First-principles data

AgCdInSe3 (space group Cm), Cd on Ag's site
functional: r2SCAN+rVV10 with HSE06 band edges
donor level (0/+1) above E_v: 0.73 eV
donor level (0/+1) below E_c: 0.01 eV

Nb4VS8 (space group P63/mmc)
functional: r2SCAN
net magnetization: 0.14 μ_B/atom

gallium oxide (Ga2O3), Be diffusing interstitially, β-phase, 2+ charge state
functional: HSE06
remark: this method missed its lab check
activation energy for migration along [0 1 0]: 0.85 eV

ferroelectric lithium niobate (space group R3c)
functional: r2SCAN
remark: signs depend on the cell's orientation
clamped-ion electro-optic coefficient r33: 4.18 pm/V
clamped-ion electro-optic coefficient r51: 1.14 pm/V
clamped-ion electro-optic coefficient r13: 1.08 pm/V
clamped-ion electro-optic coefficient r22: 0.12 pm/V

BaLa2ZnO5 (space group I4/mcm)
functional: revPBE+D3
lattice parameter a: 6.884 angstrom
lattice parameter c: 11.611 angstrom
measured: a = 6.91, c = 11.598 Å (tetragonal, x-ray powder Rietveld refinement)

ordered In0.5Al0.5P0.5Sb0.5(11-20) surface (space group R3m), d_slab = 4.2 Å
functional: r2SCAN
surface energy per unit area: 0.35 J m-2

CaAgScS3 (space group P21/m)
functional: r2SCAN
distance between the nearest silver and sulfur atoms: 2.46 angstrom
distance between the nearest scandium and sulfur atoms: 2.56 angstrom
distance between the nearest calcium and sulfur atoms: 2.89 angstrom

Sc5Ge4 (space group Pnma)
functional: PBEsol
electrical resistivity along the a axis at 300 K: 160 μΩ·cm
resistivity ρ_b at T = 300 K: 370 μΩ·cm
electrical resistivity along the c axis at 300 K: 100 μΩ·cm